DFT results

rocksalt MgS by PBEsol → compression modulus 78 GPa [measured: bulk modulus 78.9 GPa (powder, high-pressure equation of state)]
Ag2AlInTe4 in I-4 by PBEsol → compression modulus 47 GPa